1. mercury sulfide in P4$_2$/mnm, tetragonal: DFT-r2SCAN volume 27.5 Å³ per atom; vs lab value: HgS (F-43m): volume = 25.05 Å³/atom (diffraction)
2. aluminium phosphate tridymite in P6$_3$mc, hexagonal: DFT-r2SCAN formation energy -2.84 eV per atom; vs lab value: AlPO4 (hexagonal, P3121): formation enthalpy = -1734 kJ/mol (298.15 K)
3. La$_2$Pd$_4$AuSb$_3$ in P-4m2, tetragonal: DFT-PBEsol density of states within about 0.4 eV of the Fermi level 0.471 states/eV per atom
4. RbKBa2Br6 in R3: r2SCAN+rVV10 energy above hull 87 meV/atom, cohesive energy 3.75 eV/atom, density 3.44 g/cm³
5. Pt$_3$Bi$_2$Se$_2$ in I2$_1$3, cubic, electron carriers: HSE06 + SOC Seebeck coefficient at 900 K (doping 1e+18 per cm³) -11 μV/K, Seebeck coefficient at 900 K (doping 1e+19 per cm³) -11 μV/K, Seebeck coefficient at 900 K (doping 1e+20 per cm³) -10 μV/K, Seebeck coefficient at 900 K (doping 1e+21 per cm³) -5 μV/K
6. Co2TiSi in Pnma, (201) surface: DFT-r2SCAN surface energy 2.14 J/m²
7. CaCd2ZnSe4 in R3m, at 4 GPa: DFT-PBEsol calculated band gap 0.82 eV
8. AuGaBrCl$_3$ in P1, triclinic: r2SCAN+rVV10 energy above hull 61 meV/atom, cohesive energy 2.93 eV/atom, density 4.43 g/cm³, formation energy with spin-orbit coupling -0.872 eV/atom
9. osmium digermanide in C2/m, monoclinic: DFT-r2SCAN states at Fermi level with spin-orbit coupling 0.07 per eV per atom
10. Li$_6$TiFe$_5$O$_{12}$ in C2, monoclinic: PBE+U magnetic moment 0.25 μB per atom
11. Rh$_6$SbTe$_{15}$ in R3, rhombohedral: DFT-r2SCAN density 8.00 g/cm³, energy above competing phases -6 meV/atom, cohesive energy 3.56 eV/atom, states at Fermi level 0.19 per eV per atom
12. F-43m CdS(110) on P63/mmc K3Sb(0001): r2SCAN+rVV10 work of separation 0.613 J/m², shortest distance across 2.78 Å, interface dipole 2.03 eV
13. Cu$_3$Au (100) on top of Mo$_2$N (001): r2SCAN+rVV10 work of separation 3.02 J/m², shortest distance across 2.03 Å, contact potential 0.758 eV
14. WFe$_2$ in I4/mmm, tetragonal, double counting: fixed, bands: r2scan, kelvin: 600: r2SCAN+DMFT at 600 K with a fixed double counting, paramagnetic paramagnet's gap by DMFT 0.0 eV, paramagnet's largest lasting local moment along one axis by DMFT 1.32 μB, largest instantaneous local moment along one axis by DMFT 2.06 μB
15. Ba$_2$InSbO$_6$ in Fm-3m, cubic: DFT-r2SCAN electron Frohlich coupling 1.32, electron polaron binding 75 meV, electron polaron mass 0.27 m_e, hole Frohlich coupling 3.87, hole polaron binding 228 meV, hole polaron mass 5.0 m_e
16. copper aluminum ditelluride in Pm, monoclinic: r2SCAN+rVV10 layer thickness between outermost nuclei 3.39 Å, layer strain when freed -0.3 %, layer spacing in the crystal 6.31 Å, shortest contact between layers 4.07 Å